With DFT (r2SCAN), we obtain for Cs2CaThO4 (Pnnm) a V/N of 19.9 A^3/atom. Calculations on YZrF7 (P2_1/m) with DFT (r2SCAN) yield a D_calc of 3.71 g/cm³, an energy above the lowest-energy combination of other phases of 19 meV/atom and a crystal binding energy relative to isolated atoms of 6.00 eV per atom. With DFT (r2SCAN), we obtain for ordered Hf0.5Ti0.5O2 (P2_1/c) a shear modulus G of 75 GPa and an elastic modulus (E) of 197 GPa. With DFT (r2SCAN), we obtain for Zr2Cu4As5 (I4/mmm) a formation energy per atom of -0.49 eV per atom. With DD-r2SCANH with spin-orbit coupling, we obtain for Cs2NaBiBr6 (I4/m) an Eg^dir − Eg (DD-r2SCANH) of 0.30 eV. As measured, CuFeS2 (I-42d) has an ordered moment of 3.85 μB (chalcopyrite, tetragonal, for Fe, powder neutron diffraction). With r2SCAN+rVV10, we obtain for CuFeS2 (I-42d) a maximum on-site magnetic moment of 3.34 μ_B, a μ0M of 0.00 T and a magnetic energy difference ΔE = E_other − EFM (lowest-energy other order) of -400 meV per magnetic atom. Calculations on SrSbI (P4/nmm) with r2SCAN+rVV10 yield a formation energy per atom of -1.42 eV per atom. Calculations on Ba2BC2N2(CN) (Cm) with DFT (r2SCAN) yield a D_calc of 3.59 g/cm³ and a crystal binding energy relative to isolated atoms of 5.74 eV per atom.